{"formula": "ZnPo", "sg": "Fm-3m", "xc": "DFT-PBEsol", "remark": "without LO-TO splitting", "highest zone-center phonon frequency [cm⁻¹]": 84}
{"formula": "rhombohedral BiFeO3", "sg": "R3c", "xc": "r2SCAN+U", "remark": "without LO-TO splitting", "highest zone-center phonon frequency [cm⁻¹]": 654, "experimental value": "highest zone-centre phonon = 598.84 cm⁻¹ (R3c, E mode, highest Raman-active mode)"}
{"formula": "2H-niobium disulphide", "xc": "rVV10", "remark": "without LO-TO splitting", "highest zone-center phonon frequency [cm⁻¹]": 385, "experimental value": "NbS2 (3-layer polytype, R3m): highest zone-centre phonon = 450 cm⁻¹ (Raman spectroscopy)"}
{"formula": "Be2Si2P3As", "sg": "C2", "xc": "N12", "remark": "without LO-TO splitting", "highest zone-center phonon frequency [cm⁻¹]": 650}
{"formula": "antiperovskite Co3InN", "xc": "DFT-r2SCAN", "remark": "doubtful; without LO-TO splitting", "highest zone-center phonon frequency [cm⁻¹]": 545}
{"formula": "Ga4AlAs3N2", "sg": "C2", "case": "under 12 GPa pressure", "xc": "HISS", "remark": "without LO-TO splitting", "highest zone-center phonon frequency [cm⁻¹]": 695}
{"formula": "intermetallic TiTa2W3", "sg": "P-3m1", "xc": "DFT-PBEsol", "remark": "without LO-TO splitting", "highest zone-center phonon frequency [cm⁻¹]": 266}
{"formula": "lanthanum palladium arsenide LaPdAs", "sg": "I4_1md", "xc": "MACE-MPA-0 (machine-learned potential)", "remark": "without LO-TO splitting", "highest zone-center phonon frequency [cm⁻¹]": 191}